First-principles data

r2SCAN meta-GGA predicts that Tl2AgPu3O12 (space group C2/m) has a J_s of 0.039 T.
r2SCAN meta-GGA predicts that ScMnRhPd (space group F-43m) has a J_s of 0.85 T and a degree of spin polarisation at the Fermi energy of -31 %.
r2SCAN+rVV10 predicts that TlAm2I6 (space group P-31m) has a J_s of 0.37 T and a degree of spin polarisation at the Fermi energy of 100 %.
r2SCAN+rVV10 gives Ba2Sc2Sb2S (space group I4/mmm) a J_s of 0.064 T and a degree of spin polarisation at the Fermi energy of 42 %.
r2SCAN meta-GGA gives CoPt7 (space group Fm-3m) a J_s of 0.46 T and a degree of spin polarisation at the Fermi energy of -16 %.
r2SCAN meta-GGA predicts that BaSr2Zn2 (space group C2/m) has a J_s of 0.013 T.
r2SCAN+U predicts that Li2Fe3SnO8 (space group Cc) has a J_s of 0.32 T.
r2SCAN meta-GGA predicts that Y5Ir2Pd (space group I4/mcm) has a J_s of 0.020 T and a degree of spin polarisation at the Fermi energy of -6 %.
r2SCAN+rVV10 predicts that CrSiTe3 (space group R-3) has a J_s of 0.25 T. Measurements on CrSiTe3 (R-3) find a saturation moment per atom of 0.572 μB (single crystal, 2 K, SQUID magnetometry).
r2SCAN+U predicts that Ba2CeNpO6 (space group Fm-3m) has a J_s of 0.20 T.
r2SCAN meta-GGA gives Ba3Sc2O7 (space group I4/mmm) a J_s of 0.12 T and a degree of spin polarisation at the Fermi energy of -100 %.
r2SCAN+U gives Rb2KVF6 (space group P-1) a J_s of 0.13 T.